Computed values

When YHf3Ir2 in Pmc2_1, orthorhombic is calculated with r2SCAN meta-GGA, the net magnetization is 0.00 μ_B/atom. When hexagonal diamond silicon (biaxially strained by +1% in the (11-20) plane) is calculated with r2SCAN meta-GGA (remark: without LO-TO splitting), the highest-frequency Γ mode without LO–TO splitting is 508 1/cm. When unstrained Si (4-layer polytype, P63/mmc) is measured, the highest zone-centre phonon is 516 cm⁻¹ (powder, Raman at room temperature). When Cs2TlVSe4 in I-42m is calculated with HSE06 hybrid DFT, the calculated minimum direct band gap is 2.45 eV, the calculated Eg^SOC is 2.39 eV and the calculated direct band gap with SOC is 2.40 eV. When Mn2AlB2 MAB phase in Cmmm is calculated with PBEsol+DMFT, the highest long-lived on-site d-electron moment in the paramagnetic (PM) phase is 0.504 μ_B and the largest unscreened (instantaneous) d-shell local moment is 1.887 μ_B. When the Mg_Cu defect in SrCuScSe2S in Cmcm, orthorhombic (at the allowed chemical potentials that minimize its formation energy) is calculated with r²SCAN with HSE06 band edges (remark: further charges may be stable), the defect formation enthalpy with the Fermi energy at midgap is 0.76 eV. We ran r2SCAN meta-GGA on the crystalline Hf3Al–a-ZrO2 interface, with 4.5 O/nm² at the interface (remark: a learned potential made the glass) and found that its Φm,vac (separated metal slab) is 3.750 eV and its unrelaxed work of separation is 3.896 J/m². When Pa-3 PtP2(100) on a P4mm BaTiO3(100) substrate is calculated with r²SCAN+rVV10, the ideal work of separation (W_sep) is 1.06 J/m², the minimum distance across the interface d_min is 1.63 Å and the potential step due to the interface dipole is 1.15 eV. When N on O's site next to N on O's site in Si2N2O in Cmc21 is calculated with PBE0, the E(+2/+1) - E_VBM is 0.62 eV, the E(+1/0) - E_VBM is 2.18 eV and the E(0/-2) - E_VBM is 3.11 eV. We ran r²SCAN+rVV10 shifted to the HSE06 gap on K3YBi2Se6 in C2/m, monoclinic and found that its calculated excess of the optical onset over the energy gap is 0.45 eV, its optical absorption edge at 10 μm⁻¹ (direct transitions only) is 3.01 eV, its direct-transition absorption coefficient α(589 nm) is 0.00 per μm and its theoretical maximum power conversion efficiency of a 0.5 μm thick solar cell from direct absorption is 5.0 %. We ran HSE06+SOC on CuAu-ordered CuInTe2 in P-4m2 and found that its intrinsic carrier density at 300 K is 1.6e+13 per cm³, its intrinsic carrier density at 600 K is 3.3e+16 per cm³ and its intrinsic carrier density at 900 K is 5.8e+17 per cm³. We ran r²SCAN+D3(BJ) on 2H-WS2 in P63/mmc (-2% biaxial strain in the (0001) plane) and found that its wavenumber of the lowest-lying optical phonon at the Brillouin zone centre (negative if imaginary) is 26.68 1/cm, its κl,avg (300 K) is 157.4 W/m·K, its lattice thermal conductivity perpendicular to the c axis at 300 K is 234.3 W/m·K, its c-axis lattice thermal conductivity at 300 K is 3.517 W/m·K and its isotopically pure lattice thermal conductivity κ_pure at 300 K, averaged over x, y and z is 221.6 W/m·K. In experiments on unstrained WS2 (P63/mmc), the thermal conductivity is 53 W/(m K) (bilayer), the thermal conductivity is 124 W/(m K) (in the basal plane, 295 K) and the thermal conductivity is 2.9 W/(m K) (along c, 295 K, frequency-domain thermoreflectance). We ran r²SCAN+rVV10 on In6Te7 in P21/m and found that its first-neighbor distance r(In–In) is 2.82 Å and its minimum In–Te interatomic distance is 2.86 Å. When tetraindium tritelluride in Pnnm, orthorhombic is calculated with B3LYP (remark: it relaxed far from the starting structure), the calculated minimum direct band gap is 1.12 eV. In the lab, In4Te3 (Pnnm) shows a band gap of 0.48 eV (In4Se3 type, orthorhombic, direct). When I4/mmm NbGa3(001) on a C2/c Bi2Ti4O11(100) substrate is calculated with r²SCAN+rVV10 (remark: this method failed a lab check: work of separation), the ideal work of separation (W_sep) is 0.56 J/m². We ran DFT (PBEsol) on ZrNi2As2 in P-3m1, trigonal and found that its wavenumber of the lowest-lying optical phonon at the Brillouin zone centre (negative if imaginary) is 89.27 1/cm. When rock salt titanium carbide (uniaxial strain ε = +1% along [111]) is calculated with MEAM (force field), the wavenumber of the lowest-lying optical phonon at the Brillouin zone centre (negative if imaginary) is 692.7 1/cm.